- ZnAs (Pbca, Z = 8, X-ray diffraction): unit cell volume (experimental) 312.4 Å³